Crystal; Space group; Case; Theory; Remark; Result; lab value
GaAl3N4; Pmn21, #31; -; r2SCAN; -; "elastic constant C11 396 GPa; elastic constant C12 136 GPa; elastic constant C13 101 GPa; elastic constant C22 395 GPa; elastic constant C23 101 GPa; elastic constant C33 398 GPa"; -
Hg3O2(SO4); P31, #144; -; r2SCAN; -; atomic volume 14.7 Å3/atom; volume 14.37 Å³/atom (diffraction)
W2NiIr; Pmmm, #47; -; r2SCAN; -; "W 5d PDOS at E_F (states/eV/W atom) 0.58; Ni 3d PDOS at E_F (states/eV/Ni atom) 0.79; Ir 5d PDOS at E_F (states/eV/Ir atom) 0.31"; -
ScFeIr; Imma, #74; -; r2SCAN; -; "R at λ = 450 nm 55 %; R at λ = 550 nm 56 %; R at λ = 633 nm 57 %; R at λ = 650 nm 57 %"; -
Ca2HfZrAs4; P2/m; -; r2SCAN; metallic, and in good metals electrons carry most of the heat; "bulk-to-shear modulus ratio 1.46; longitudinal sound velocity 5.02 km/s; speed of sound (transverse waves) 3.00 km/s; average speed of sound 3.32 km/s; characteristic Debye temperature Θ 348 K; amorphous limit of the lattice thermal conductivity 0.76 W/m-K"; -
Cs3Mg2Cl7; I4/mmm, #139; mobile holes (h⁺); r2SCAN + spin-orbit coupling; The holes are so heavy that they may hop rather than move in bands, which the calculation assumes; "S at carrier concentration 1e+18 cm⁻³ and T = 300 K 785 μV/K; S at carrier concentration 1e+19 cm⁻³ and T = 300 K 587 μV/K; S at carrier concentration 1e+20 cm⁻³ and T = 300 K 388 μV/K; S at carrier concentration 1e+21 cm⁻³ and T = 300 K 185 μV/K"; -
langasite-type Ba3Co3(TeO6)(PO4)2; -; -; r2SCAN+U and HSE06; -; largest ω_LO among the polar modes 1097 cm⁻¹; -
Ga3AlN4; I-42m, #121; +1.2% biaxial strain in the (001) plane; r2SCAN; -; "lowest zone-centre optic mode frequency (negative when imaginary) 212.1 cm⁻¹; average lattice thermal conductivity at 300 K 110.0 W/m-K; lattice thermal conductivity κ_⊥ (normal to c) at 300 K 111.6 W/m-K; c-axis κ_lat at 300 K 106.9 W/m-K; average lattice thermal conductivity of the isotopically pure crystal at 300 K 119.5 W/m-K"; -
Fr4CdAs2; R-3m, #166; -; r2SCAN+rVV10; -; "n-type DOS effective mass 0.22 m0; conduction-band effective DOS at 300 K 2.6e+18 cm^-3; energy separation between the two lowest conduction bands 1.50 eV; effective hole mass 1.2 m0; density-of-states mass m_d* for holes 2.3 m0; effective density of states for holes at T = 300 K 8.6e+19 cm^-3"; -
Ti3Ni3GeSi2; P-62m, #189; -; r2SCAN; -; calculated band gap 0.00 eV; -
Nb5Cu; Cmmm, #65; -; PBEsol; -; "DOS within ~0.2 eV of E_F 1.049 states/eV per atom; Hill shear modulus 54.51 GPa; Hill Young's modulus E_H 148.6 GPa; Poisson's ratio (Hill) 0.363; longitudinal acoustic velocity (polycrystalline average) 5.361 km/s; v_t (polycrystal) 2.487 km/s"; -
In2Zr6C3Se6; P63/m, #176; (0001) surface, slab: large; RPBE; -; hydrogen adsorption energy calculated with the RPBE functional 0.90 eV; -
Eu on O-terminated diamond(001); -; -; r2SCAN; -; γ_int -4.99 J/m^2; -
Ba5SrSb4; C2/m, #12; -; r2SCAN+rVV10; -; "n(Ba 5p) per atom summed over filled states 6.0; Ba 5p-band center vs. E_F (occupied states) -14.28 eV; n(Sb 5s) per atom summed over filled states 1.8; Sb 5s-band center vs. E_F (occupied states) -8.53 eV; n(Sb 5p) per atom summed over filled states 4.9; Sb 5p-band center vs. E_F (occupied states) -1.76 eV"; -
CuAuZnSiSe4; I-4; -; PBEsol; -; lowest zone-centre optic mode frequency (negative when imaginary) 22.31 cm⁻¹; -
Li2HgAl2S5; C2, #5; -; r2SCAN; -; net magnetic moment μ 0.00 μ_B/atom; -